compound; space group; case; method; remark; result; measured
scheelite TmVO4; -; -; PBE; 4f levels left out; computed band gap Eg 2.59 eV; TmVO4 (I41/amd): band gap = 3.7 eV (optical measurement)
Na2CdSn; P63/mmc, #194; wavelength: 633, thickness: 10; r2SCAN; -; "optical reflectance for 633 nm light 49 %; quasi-static Q_LSPR (−ε1/ε2) at 633 nm 0.00; CIE L* 79; red–green coordinate a* -4; b* value -2; C*ab 5"; -